Calculated properties

formula, space group, system, experiment, method, remark, top zone-centre optical mode [cm⁻¹]
Hg₂PoTe, "P4/mmm, tetragonal", "+3% [110] uniaxial strain, lateral dimensions fixed", -, HSE12, without LO-TO splitting, 100
hexagonal ZnTe, "P6₃mc, hexagonal", -, "ZnTe (zinc blende, F-43m): highest zone-centre phonon 177 cm⁻¹ (single crystal, 300 K, off-resonance Raman)", r²SCAN+rVV10, without LO-TO splitting, 182